Crystal	Symmetry	Case	Theory	Remark	Result	measured
ScCu4In	F-43m	neutral Cu monovacancy (V_Cu), μ_Cu at the Cu-rich limit	r2SCAN	-	defect formation energy 1.31 eV	-
MgAg2Cd	Fm-3m	-	r2SCAN	-	λe-ph 0.29; partial λ of the lowest three phonon branches relative to λ_tot 47 %; superconducting critical temperature Tc 0.00 K; Tc (anisotropic) 0.00 K; electronic heat capacity coefficient renormalised by electron-phonon coupling 3.1 mJ/(K² mol of formula units); density of states at the Fermi level for both spins 0.26 per eV per atom	-
I-Cu2MoS4	-	-	r²SCAN+rVV10	-	average frequency weighted by the Cu partial VDOS 148 cm-1; average frequency weighted by the Mo partial VDOS 245 cm-1; average frequency weighted by the S partial VDOS 270 cm-1	-
C5H5Ag2Cl2NS	P21/c	-	r²SCAN+rVV10 shifted to the HSE06 gap	-	long-wavelength index of refraction 2.08; high-frequency dielectric constant 4.34; refractive index at a wavelength of 589 nm 2.24; long-wavelength Δn 0.358; Δn at 589 nm 0.577; Abbe value 4.9	-
monoclinic benzene (C6H6)	P21/c	-	r²SCAN+D3(BJ)	-	atomic volume 9.2 A^3/atom	volume 8.51 Å³/atom (296 K, diffraction)
MgHg2O3	P3m1	-	r2SCAN	-	crystal density 8.500 g/cm³; mean NN distance 2.078 Å; lattice constant a 3.421 Å; lattice parameter c 9.127 Å; Hg-site bond length averaged over the 4 nearest neighbours 2.255 Å	-
TiCrRu5Ir	Amm2	under 16 GPa	r2SCAN	-	lowest zone-center optical phonon frequency (negative if imaginary) 111.5 cm-1	-
C16H16N2O4Zn	P2/c	-	r²SCAN+rVV10	-	electric field gradient Vzz at N -5.87 ×10²¹ V/m²; ηQ(N) 0.07; N quadrupolar coupling magnitude 2.90 MHz; maximum nitrogen nuclear quadrupole resonance (NQR) frequency 2.23 MHz; electric field gradient Vzz at Zn 2.65 ×10²¹ V/m²; ηQ(Zn) 0.18	-
rock salt MgO	-	uniaxially strained by +2% along [001]	optPBE-vdW	-	atomic volume 9.7 A^3/atom	unstrained MgO (Fm-3m): volume 9.35 Å³/atom (300 K, diffraction)
MgGaAlSeSTe2	P1	-	HISS	-	calculated Eg^dir 3.167 eV	-
La6Au5Ge	Immm	-	r2SCAN	-	E_f -0.84 eV/atom	-
Pnma MoO3(100) on Pm-3m BaZrO3(100)	-	-	r²SCAN+rVV10 with HSE06 band edges	-	valence band offset ΔEv (positive if lower in BaZrO3) -1.55 eV; conduction band offset ΔEc (positive if lower in BaZrO3) -3.02 eV	-
PbTiO3(100) [P4mm]/BaMoO4(001) [I4_1/a]	-	-	r²SCAN+rVV10	-	separation work 1.15 J/m²; closest atomic contact across the interface 2.17 Å; dipole potential step across the interface 0.603 eV	-
InSe/WSTe vdW heterojunction	-	-	r²SCAN+rVV10	-	Eb 14.56 meV Å⁻²; interface spacing 3.668 Å; interlayer dipole step 0.126 eV	-
Nb2NiIr	P4/mmm	-	r2SCAN	-	Ni quadrupolar coupling magnitude 11.8 MHz; maximum nickel nuclear quadrupole resonance (NQR) frequency 5.92 MHz	-
Pd2IrTe4	C2/m	-	r2SCAN	-	volume-specific absorption cross-section σ_abs/V of a small sphere in H₂O (400–700 nm) 20 μm²/μm³; volume-specific absorption cross-section σ_abs/V of a small sphere in H₂O (700–1350 nm) 5.2 μm²/μm³	-
Ba4IrAu	I4/mcm	-	r2SCAN	-	plasma frequency ωp 2.32 eV; Fermi velocity vF (rms) 4.10 ×10⁵ m/s; product of electrical resistivity ρ and carrier mean free path λ 39.2 ×10⁻¹⁶ Ω m²; lowest Drude plasma frequency 2.31 eV; ħω_p (max) 2.33 eV; best-axis ρλ 38.3 ×10⁻¹⁶ Ω m²	-
ThMo2Si2C	P4/mmm	-	r2SCAN	-	number of 6d electrons per thorium atom in filled states 2.6; number of 5f electrons per thorium atom in filled states 0.7; band center ε_5f − EF of occupied Th states -1.85 eV; number of 4d electrons per molybdenum atom in filled states 5.3; band center ε_4d − EF of occupied Mo states -3.13 eV; number of 3p electrons per silicon atom in filled states 2.7	-
C6H4N2Se	P2_1/c	-	r²SCAN+rVV10	-	m*h (∥ [101]) 4.4 m_e; mh* along b 6.2 m_e; effective hole mass 21° away from the [10−1] direction 27 m_e	-
Ba2Ag3In6	P-62m	-	r2SCAN	-	electronic DOS at the Fermi energy 0.40 per eV per atom	-
Li5CuSe3	C2/c	-	r2SCAN	-	energy above the convex hull 24 meV per atom; E_coh per atom 3.35 eV/atom; crystal density 3.57 g/cm³	-
HfPt3S8	P-3m1	-	HSE06	-	calculated Eg^dir 1.790 eV	-
MgAl2O4 spinel	Fd-3m	+1.5% uniaxial strain along [111], other dimensions held	HSE06	-	R(589 nm) 5.845 %; refractive index at a wavelength of 589 nm 1.638; extinction coefficient k at 589 nm 0.000; refractive index at a wavelength of 193 nm 1.802; extinction coefficient k at 193 nm 0.000	unstrained MgAl2O4 (spinel, Fd-3m): refractive index 1.72 (visible light)
C12H11N3O7	P-1	-	r²SCAN+rVV10	-	E_f -0.19 eV/atom	-
ordered GeTe0.25Se0.75	Pmn2_1	valence-band holes	r²SCAN + spin-orbit coupling	The undoped crystal's own electrons and holes change the coefficient by 10 μV/K or more up to 10¹⁸ per cm³ at 600 K and up to 10¹⁹ at 900 K, and the second set's often at heavier doping and lower temperature too. Those values hang on the gap, and on giving electrons and holes the same relaxation time. r2SCAN usually makes a gap too narrow. HSE06 gives these bands a gap of 0.81 eV	S (300 K, doping 1e+18 cm⁻³) 471 uV/K; S (300 K, doping 1e+19 cm⁻³) 282 uV/K; S (300 K, doping 1e+20 cm⁻³) 134 uV/K; S (300 K, doping 1e+21 cm⁻³) 56 uV/K	-
SrIr2As2	I4/mmm	-	PET-OMAD-S (machine-learned potential)	-	lowest zone-center optical phonon frequency (negative if imaginary) 87.08 cm-1	-
Ca7Sn3O2	Cmmm	-	r2SCAN	-	bare intraband plasma frequency ħω_p 1.90 eV; minimum Drude plasma frequency over polarization directions 1.26 eV; energy of the lowest-lying plasmon 8.64 eV; solar absorptance at zero transmittance 62 %; luminous transmittance of a 10 nm thick film 38 %; width of the energy range where the principal components of Re ε differ in sign 0.00 eV	-
Ba2RuInO6	Fm-3m	+1.5% isotropic strain within the (111) plane	PBEsol+SOC	not the ground state	net spin moment 0.30 Bohr magnetons per atom	-
MgZr5Ir6	Immm	-	r2SCAN	-	Zr-4d N(EF) per eV per Zr atom 0.83; Ir-5d N(EF) per eV per Ir atom 0.35	-
Hf3Zr	P-6m2	-	PBEsol	-	DOS within ~0.2 eV of EF 0.881 states/eV per atom; mean magnitude of the group velocity on the Fermi surface 3.247 10⁵ m/s; polycrystalline shear modulus in the Voigt-Reuss-Hill approximation 50.56 GPa; Hill Young's modulus EH 131.5 GPa; elastic stiffness constant C11 178.2 GPa; elastic stiffness constant C12 72.37 GPa	-
Ti2NbTe	P4/mmm	-	r2SCAN	-	electronic DOS at the Fermi energy 0.67 per eV per atom	-
Ra3In2O5Cl2	I4/mmm	at 300 K	r2SCAN	-	wavenumber below which vibrational modes carry 50% of the heat current 40 cm-1; wavenumber below which vibrational modes carry 90% of the heat current 260 cm-1	-